formula	symmetry	case	functional	result	experiment
MoO₃ (molybdenum trioxide)	P2₁	-	r2SCAN+D4	magnetization M 0.0 μ_B/atom	-
NaSrU₂N₅	P4/mmm	-	r2SCAN	magnetization M 0.0 μ_B/atom	-
LuTa₂B₆	P6/mmm	-	r2SCAN	volume per atom 10 Å³ per atom	-
epsilon-hafnium dihydride	-	-	PBEsol	cell parameter a 3.466 Å; c-axis lattice parameter 4.232 Å; mass density 11.79 g/cc; mean nearest-neighbor separation 2.030 Å; minimum distance from H to its nearest neighbors 2.030 Å; longest H–X distance (X = first-shell neighbor) 2.116 Å	a = 3.478, c = 4.361 Å (diffraction), density 11.4 g/cm³
ThCuAu2	Pmmn	-	r2SCAN	mass density 13.82 g/cc; energy relative to competing phases 82 meV atom⁻¹; cohesive energy 4.67 eV/atom; density of states at the Fermi level 0.49 per eV per atom	-
chalcopyrite GaAlAs₂	I4̄2d	-	PET-OMAD-S (machine-learned potential)	volume per atom 23 Å³ per atom	-
Ni₂V₅S₁₀	C2/m	-	r2SCAN	site magnetic moment (max.) 1.54 μ_B; μ0M 0.21 T; spin polarization ratio at the Fermi energy (absolute value) 100 %	-
NaGeNbO₅	Cc	-	r2SCAN	mass density 4.32 g/cc; cohesive energy 5.60 eV/atom	-
PbBi2Se4	-	sheet	r2SCAN	IP 6.2 eV	-
NiMn₂O₆	P3̄1m	-	PBE	volume per atom 13 Å³ per atom	-
Cs₅InTe₄	I4̄	-	r2SCAN+rVV10	volume per atom 54 Å³ per atom	-
Ca2BeWN4	I-4	-	PBE	E_f -0.9 eV/atom	-